Sr2B5HO10 (P21/c, 72 atoms per cell, 293 K, diffraction) | measured | unit cell volume 773.1 Å³, or 10.74 Å³ per atom
Yb4Cl6O (P63mc, Z = 2, diffraction) | measured | unit cell volume 499.4 Å³, or 22.70 Å³ per atom
ZnFe2O4 (Fd-3m, 56 atoms per cell, diffraction) | measured | unit cell volume 596.1 Å³, or 10.64 Å³ per atom
LiBGeO4 (I-4, 14 atoms per cell, single crystal, single-crystal XRD) | measured | unit cell volume 139.8 Å³, or 9.99 Å³ per atom
Gd2SeO2 (P-3m1, Z = 1, single crystal, single-crystal diffraction) | measured | unit cell volume 90.25 Å³, or 18.05 Å³ per atom
C5H18B9N (P-1, Z = 2, 160 K, diffraction) | measured | unit cell volume 597.7 Å³, or 9.06 Å³ per atom
Sr4Al6SO16 (Pcc2, Z = 4, diffraction) | measured | unit cell volume 1665 Å³, or 15.42 Å³ per atom
C6H11O3N3 (P21, Z = 2, 296 K, diffraction) | measured | unit cell volume 435.4 Å³, or 9.46 Å³ per atom
CeH10C2Cl3O3 (P-1, 38 atoms per cell, 150 K, diffraction) | measured | unit cell volume 467.9 Å³, or 12.31 Å³ per atom
SrTaO2N (alloy, I4/mcm, Z = 4, powder diffraction) | measured | unit cell volume 262.7 Å³, or 13.13 Å³ per atom
SmNiO3 (Pnma, 20 atoms per cell, diffraction) | measured | unit cell volume 219.2 Å³, or 10.96 Å³ per atom
FePt (P4/mmm, 2 atoms per cell, X-ray diffraction) | measured | unit cell volume 27.59 Å³, or 13.80 Å³ per atom
GdN (NaCl type, Fm-3m, 8 atoms per cell) | measured | unit cell volume 124 Å³, or 15.49 Å³ per atom
CePd2P2 (ThCr2Si2-type tetragonal, I4/mmm, 10 atoms per cell, 300 K, powder XRD) | measured | unit cell volume 171.3 Å³, or 17.13 Å³ per atom
YbAl3Pd2 (P6/mmm, Z = 3, 90 K, diffraction) | measured | unit cell volume 314.9 Å³, or 17.49 Å³ per atom
ErPd3S4 (Pm-3n, 16 atoms per cell, powder) | measured | unit cell volume 290.6 Å³, or 18.17 Å³ per atom
Ba (α, cI2, Im-3m, 2 atoms per cell, 298 K) | measured | unit cell volume 126.7 Å³, or 63.37 Å³ per atom
CaH12C6S2N4O9 (P-1, Z = 2, 298 K, diffraction) | measured | unit cell volume 683 Å³, or 10.04 Å³ per atom
NdMg5Ni (Cmcm, 28 atoms per cell, 293 K, diffraction) | measured | unit cell volume 616.5 Å³, or 22.02 Å³ per atom
HoAs (Fm-3m, Z = 4, diffraction) | measured | unit cell volume 192.2 Å³, or 24.02 Å³ per atom
Sr8CaCu4Re3O24 (Pm-3m, 40 atoms per cell, diffraction) | measured | unit cell volume 506.5 Å³, or 12.66 Å³ per atom
ZrNi5 (C15b, F-43m, Z = 4) | measured | unit cell volume 301 Å³, or 12.54 Å³ per atom
C2H3ON (P21/c, 28 atoms per cell, 120 K, diffraction) | measured | unit cell volume 230.3 Å³, or 8.22 Å³ per atom
Mg2Ga (hexagonal, P-62c, Z = 6) | measured | unit cell volume 362.6 Å³, or 20.15 Å³ per atom